r2SCAN+rVV10 gives BiTe2 in P-3m1 a volumetric mass density of 7.72 g/cm^3, a ΔE vs. competing phases of 125 meV atom⁻¹, a cohesive energy (E_coh) of 2.62 eV atom⁻¹ and an electronic density of states at the Fermi level N(E_F) of 0.70 per eV per atom.
r2SCAN+rVV10 gives orthorhombic NiF₂ in Pbcn a shear modulus G of 47 GPa and a Young's modulus E of 125 GPa. Experimentally, NiF2 (P42/mnm) has a shear modulus of 45.9 GPa.
PBEsol+DMFT predicts that the (101) surface of PrCo2B2 in I4/mmm (6.6 Å film) has a long-time d-shell moment in the paramagnet (maximum over sites) of 0.185 Bohr magnetons, an instantaneous d-shell moment (maximum over sites) of 1.447 Bohr magnetons and an effective mass enhancement of 1.265.
r2SCAN+rVV10 gives Sn5Te6 in C2/m a nearest-neighbour bond length d(Sn–Te) of 3.05 Å.
r2SCAN+rVV10 predicts that tetragonal BiSn₄Se₅ in I4 has a ρλ product along the least favorable axis of 45.5 ×10⁻¹⁶ Ω m².
r2SCAN gives orthorhombic antiperovskite Ca₃GeO in Pnma a calculated bandgap of 0.4 eV. In experiments on Ca3GeO (Imma), the band gap is 0.8 eV (powder, diffuse reflectance).
r2SCAN predicts that Ni5Ga4Al in P4/mmm has a Ni 3d PDOS at E_F (states/eV/Ni atom) of 0.48, a Ga 4s PDOS at E_F (states/eV/Ga atom) of 0.048, a Ga 4p PDOS at E_F (states/eV/Ga atom) of 0.23 and an Al 3p PDOS at E_F (states/eV/Al atom) of 0.22.
HSE06 with spin–orbit coupling gives electrons as charge carriers in monoclinic NaCl·2H₂O in P2₁/c a highest power factor normalised by the relaxation time at room temperature of 2.9 ×10¹⁰ W/(m K² s), a highest power factor normalised by the relaxation time at 600 K of 8.0 ×10¹⁰ W/(m K² s) and a highest power factor normalised by the relaxation time at 900 K of 15 ×10¹⁰ W/(m K² s).
r2SCAN predicts that monoclinic CuP₂O₆ in C2/c has an energy above the convex hull of 31 meV atom⁻¹, a cohesive energy (E_coh) of 5.02 eV atom⁻¹ and a volumetric mass density of 2.84 g/cm^3.
PET-OMat-S (machine-learned potential) predicts that MgYCuP2 in P3m1 (remark: without LO-TO splitting) has an ω_max(Γ) of 353 cm^-1.
r2SCAN+rVV10 predicts that LaBi2Sb in P4/mmm has an electron occupation of the 5d subshell per lanthanum atom of 2.1, an electron occupation of the 4f subshell per lanthanum atom of 0.3, a mean energy of the filled lanthanum 4f states measured from the Fermi level of -1.17 eV, an electron occupation of the 6s subshell per bismuth atom of 1.8, a mean energy of the filled bismuth 6s states measured from the Fermi level of -10.95 eV and an electron occupation of the 6p subshell per bismuth atom of 3.1.
r2SCAN+D3(BJ) predicts that trigonal ordered Ta₀.₅Nb₀.₅S₂ in P3̄m1 (+1% biaxial strain in the (0001) plane) has a DOS near E_F (about ±0.4 eV) of 0.665 states/eV per atom, a strain energy of 3.399 meV atom⁻¹ and a mean in-plane stress (negative in compression) of 2.600 GPa.
r2SCAN+rVV10 gives triclinic ZnGa₂TeSe₃ in P1 (at 600 K) a cubic-to-harmonic force ratio in percent at classical thermal displacements of 26, a 4ph percentage of the scattering rate of heat-carrying modes of 14 and a percentage of κ_lat carried by phonon coherences of 3.
r2SCAN+rVV10 gives triclinic C₁₄H₉IN₄O₂ in P1̄ a V_zz(I) of 108 ×10²¹ V/m², an I-site field-gradient asymmetry parameter of 0.04, an I quadrupolar coupling constant C_Q (absolute value) of 1798 MHz and a highest-frequency I NQR line of 539 MHz.
sX-LDA gives orthorhombic ordered In₀.₆Al₀.₄N in Imm2 a calculated minimum direct band gap of 1.392 eV. Measurements on In0.6Al0.4N (alloy, P63mc) find an optical gap of 2.3 eV (film, 298 K, apparent gap, high residual carrier concentration, optical transmittance).
HSE06 predicts that tetragonal MgPb₃S₂SeTe in I4mm has a strong-absorption onset (α = 10 μm⁻¹) of 2.045 eV, a 589 nm reflectivity of 41.22 %, a refractive index n (λ = 589 nm) of 4.499, an extinction coefficient at 589 nm of 0.612, a refractive index n (λ = 193 nm) of 1.371 and an extinction coefficient at 193 nm of 1.921.